Table 2. First electron affinity of some elements
Element	EA (eV)
K	0.50
Ca	0.025